At the PBE against the same mixture level, NiSrSb in P-6m2 (compare: mixture) shows an energy in PBE above the mixture of its competing phases of 14 meV per atom.
At the PET-OMat-S+D3(BJ) (machine-learned potential) level, a sheet of HgCd2Cl6 in C2/m (2 ML) shows a cleavage energy of 0.20 J/m².
At the DFT (r2SCAN) level, SnKBO3 in P-3m1 shows a density of 3.84 g/cm³, an energy above competing phases of 8 meV/atom and a cohesive energy of 5.24 eV/atom.
According to DFT (r2SCAN), Tc2KRbCl6 in Fm-3m has a density of 3.01 g/cm³ and a cohesive energy of 3.37 eV/atom.
According to DFT (r2SCAN), Sc4NaP4 in I4/mmm has a net moment of 0.05 μB per atom.
When PtS (tetragonal, B17, P42/mmc) is measured, the band gap is 0.64 eV (polycrystal, thermal gap, p-type). According to HSE06@PBE, cooperite (PtS) ((001) plane strained biaxially by -1.5%) has a calculated band gap of 1.45 eV.
At the r2SCAN+rVV10 level, TlGeTe2 in C2/c shows a density of 7.17 g/cm³, an energy above competing phases of 16 meV/atom, a cohesive energy of 3.04 eV/atom and a states at Fermi level of 0.26 per eV per atom.
According to DFT (r2SCAN), K2SnB2O6 in R-3m has an energy of formation of -2.30 eV per atom.
According to hybrid DFT (HSE06), TlSc2F7 in I4/mmm has a calculated band gap of 5.77 eV.
In the lab, GaNi (Pm-3m) shows a volume of 12.09 Å³/atom (diffraction). At the DFT-PBE level, B2 GaNi in Pm-3m shows a volume of 12.4 Å³ per atom.
According to r2SCAN+rVV10, VO2F in Cc has a volume of 11.6 Å³ per atom.
According to r2SCAN+rVV10, SnIn2GeSe2 in R3m has a net moment of 0.00 μB per atom.